Computed values

formula	symmetry	case	theory	remark	result	lab value
La2FeZnO6	R-3	at 10 GPa	PBEsol	-	cell volume per atom 10.9 A^3/atom	-
Ag1 In2 Mg6	C2/m	-	r²SCAN	-	volume-normalized absorption cross section of a small nanosphere in water (400–700 nm) 6.7 μm²/μm³; volume-normalized absorption cross section of a small nanosphere in water (700–1350 nm) 1.8 μm²/μm³	-
Fe1 O6 Po1 Y1	P-31c	-	r2SCAN+U	-	heat of formation -1.94 eV per atom	-
Cu1 Ni2 Pt1	I-4m2	-	r²SCAN	-	electronic DOS at the Fermi energy 0.79 per eV per atom	-
CuAu(101)/corundum-type Al2O3(01−12) interface	-	-	r2SCAN+rVV10	this method failed a lab check: a work of adhesion's change between two substrates	interface separation energy 0.940 J/m²; adhesion energy Wad (capped at twice the metal's surface energy) 0.940 J/m²; wetting angle 109 deg	-
C15 HfW2	-	-	r²SCAN	-	Eliashberg coupling constant λ 0.20; Σλ_ν/λ for the three lowest phonon branches (ν = 1–3) 17 %; superconducting transition temperature 0.00 K; anisotropic Tc 0.00 K; electronic specific heat coefficient γ including electron-phonon enhancement 3.1 mJ/(K² mol of formula units); Fermi-level density of states g(EF) summed over spin 0.36 per eV per atom	-
ordered Rb1.5Na0.5CeTe3	C2/m	-	r2SCAN+rVV10	-	cell volume per atom 38.4 A^3/atom	-
Ba1 Ce1 Cu1 S2 Te1	Cmcm	-	HSE06	-	computed Eg (direct) 1.74 eV	-
K2Cd3Ge2S8	C2	-	r2SCAN+rVV10 shifted to the HSE06 gap	-	long-wavelength index of refraction 2.23; optical permittivity ε_opt 4.97; refractive index at 589 nm 2.34; static electronic birefringence 0.157; 589 nm birefringence 0.175; Abbe coefficient 15	-
Nd2WO6	P212121	-	r²SCAN	-	EFG Vzz (W) 13.6 ×10²¹ V/m²; (Vxx − Vyy)/Vzz at the W site 0.66	-
orthorhombic Ag2SO4	Fddd	-	BEEF-vdW, with its ensemble's spread	-	heat of formation -0.87 eV per atom	formation enthalpy = -716 kJ/mol (298.15 K, evaluated thermochemical table)
B2 La1 Ni8 Sr1	P6/mmm	-	r²SCAN	-	volume-normalized absorption cross section of a small nanosphere in water (400–700 nm) 17 μm²/μm³; volume-normalized absorption cross section of a small nanosphere in water (700–1350 nm) 4.9 μm²/μm³	-
monoclinic HfO2	P21/c	Lu on Hf's site next to S on O's site	HSE06	Lu_Hf–S_O(+7) may not be converged; S_O(+8) may not be converged; a level of Lu_Hf–S_O may be missing	pairing energy for (Lu(Hf)-S(O))⁺⁷ from Lu(Hf)⁻¹ + S(O)⁺⁸ (isolated defects minus complex) 1.90 eV	-
Pnma GaO2H(100) on Cm B4C(010)	-	-	r2SCAN+rVV10	-	work of separation per unit area 3.28 J/m²; minimum interfacial distance 1.10 angstrom; interfacial dipole energy -0.85 eV	-
γ-K2CO3	-	-	r²SCAN	-	optical permittivity ε_opt 2.29; ionic dielectric constant ε_ion 3.89; n 1.51; birefringence 0.114; electronic zero-frequency reflectivity R(0) 0.042; αe 6.67 Å³ per formula unit	refractive index = 1.531 (monoclinic, at 589 nm)
Mg3 Pd6 Pt1	P21/m	-	r²SCAN	-	plasma frequency 3.13 eV; root mean square (RMS) electron velocity on the Fermi surface 3.37 ×10⁵ m/s; ρ0λ product 19.8 ×10⁻¹⁶ Ω m²; plasma frequency along the direction where it is lowest 2.77 eV; maximum plasma frequency 3.42 eV; product of resistivity and electron mean free path along the most favourable axis 16.5 ×10⁻¹⁶ Ω m²	-
F4 Pb1 Ra1	P4/nmm	-	r2SCAN+rVV10	-	heat of formation -3.34 eV per atom	-
YB2 on diamond(001)	-	-	r²SCAN	-	specific interface energy γi 3.15 J/m²	-
bobjonesite (VO(SO4)·3H2O)	-	-	r2SCAN+U+rVV10	-	mh* (∥ a) 14 m_e	-
Mg_Ga at the InAs/GaSb(001) interface	-	1.33×10¹⁴ per cm²	r²SCAN	-	interfacial segregation energy relative to bulk GaSb -0.05 eV	-
N2 Ti3 Zn1	P63/mmc	-	r2SCAN, harmonic	-	highest lattice vibrational frequency from the r2SCAN meta-GGA 620 cm^-1; lowest r2SCAN vibrational frequency among modes that double the unit cell (negative for an imaginary mode) 40 cm^-1; r2SCAN ratio of the top to the bottom of the first phonon gap (1 if gapless) 1.33; 1D u_rms(Zn) at 0 K (r2SCAN) 0.0497 angstrom; r2SCAN Zn-projected mean phonon frequency ⟨ω⟩ 122 cm^-1; average force constant of the Zn atoms from the r2SCAN meta-GGA 68 N/m	-
K3LiPu2O9	P-3m1	-	r²SCAN	-	energy offset ΔE to the next same-spin valence band 0.00 eV	-
K3 Nb1 O9 P2	P21/c	-	HSE06	-	computed bandgap energy 4.69 eV	-
Cr1 Pd2	P21/m	-1.2% biaxial strain in the (001) plane	PBEsol+DMFT	-	maximum long-time d-shell magnetic moment in the paramagnetic phase 4.022 μB; largest instantaneous d-electron local moment 4.162 μB	-
Pt12 Rh3 V1	P4/mmm	-	r²SCAN	-	cell volume per atom 14.9 A^3/atom	-
Al1 O4 Sc1 Zn1	R3m	-	MACE-MPA-0 (machine-learned potential)	-	lowest optical phonon frequency at Γ (imaginary shown as negative) 104.4 cm^-1	-
Be4BPS4	Pmn21	-	r²SCAN	-	bulk modulus B 108 GPa	-
O3 Ti1 Y1	Cc	-	r2SCAN+U	-	cell volume per atom 12.8 A^3/atom	O3 Ti1 Y1 (Pnma): volume = 11.55 Å³/atom (293 K, diffraction)
Al4 Ca1 Pt2	Pnma	-	r²SCAN	-	volume-normalized absorption cross section of a small nanosphere in water (400–700 nm) 28 μm²/μm³; volume-normalized absorption cross section of a small nanosphere in water (700–1350 nm) 3.3 μm²/μm³	-
Pbca ZnAs(100) with a P42/nmc ZrO2(001) overlayer	-	-	r2SCAN+rVV10	-	work of separation per unit area 0.758 J/m²; minimum interfacial distance 2.06 angstrom; interfacial dipole energy -0.484 eV	-
ordered Mg0.5Zn0.5Au	I-4m2	-	r²SCAN	-	absorptive part of the interband relative permittivity at 3 eV 9.8; absorptive part of the interband relative permittivity at 5 eV 3.7	-
B4 Mn2 Nb1	Immm	-	r²SCAN	-	volume dependence of the magnetic moment, ∂ln m/∂ln V 1.34; bulk modulus B 253 GPa	-